Computed values

Within r²SCAN with HSE06 band edges, F$_{\mathrm{O}}$ in calcium-ferrite-type CaCo$_{2}$O$_{4}$ (site 4c at 0.3 0.25 0.85, in the growth that favours it most) (remark: further charges may be stable) is found to have a formation energy ΔE$_{f}$ with the Fermi level at the center of the bandgap of 1.82 eV.

tetragonal Ag$_{2}$Br$_{4}$Co (space group I$\bar{4}$2m) was studied in HSE06, where its size of the largest magnetic moment inside any cobalt atomic sphere equals 2.61 μB.

orthorhombic F$_{5}$TeTl (space group Pnma) was studied in r²SCAN+rVV10, where its specific heat c$_{v}$ at 298 K equals 0.357 kJ/(kg K).

amorphous Si$_{0.95}$Mg$_{0.05}$O$_{1.593}$N$_{0.238}$ was studied in r²SCAN+rVV10 (remark: a learned potential made the glass; the cells have voids), where its harmonic lattice specific heat C$_{V}$ at 500 K equals 0.972 kJ/(kg K) and its harmonic lattice specific heat C$_{V}$ at 600 K equals 1.04 kJ/(kg K).

tetragonal Cu$_{2}$S$_{4}$Ta (space group P$\bar{4}$2m) was studied in HSE06, where its computed single-spin-channel band gap equals 2.95 eV.

Within HSE06, CeAmV2O8 (space group I-4m2) is found to have a computed VBM–CBM gap of 1.8 eV.

Within r2SCAN, orthorhombic AlCu$_{2}$ (space group Cmcm) is found to have a partial DOS of Cu 3d states at E$_{F}$ per eV and Cu atom of 0.076 and a partial DOS of Al 3p states at E$_{F}$ per eV and Al atom of 0.30.

rhombohedral ordered Mg$_{0.5}$Cd$_{0.5}$Se (space group R3m) (on the lattice of MgZnSe2) was studied in mBJ, where its computed VBM–CBM gap equals 2.8 eV.

triclinic Ba$_{2}$CuMnO$_{14}$P$_{4}$ (space group P1) was studied in HSE06, where its computed VBM–CBM gap equals 2.6 eV.

Within r2SCAN, rhombohedral InMg$_{2}$Y$_{2}$ (space group R$\bar{3}$m) is found to have a worst-axis ρ$_{0λ}$ of 17.0 ×10⁻¹⁶ Ω m².

tetragonal ordered InP$_{0.6}$As$_{0.4}$ (space group I$\bar{4}$m2) was studied in HSE06, where its computed minimum direct band gap equals 0.943 eV. In the lab, InP0.6As0.4 (alloy, F-43m) shows a band gap of 0.93 eV (film, 4 K, photoluminescence).

Within r2SCAN, In5Te (space group Cmmm) is found to have a real part ε$_{1}$ of the complex permittivity for 633 nm light of -27 and an absorptive part ε$_{2}$ of the complex permittivity for 633 nm light of 31.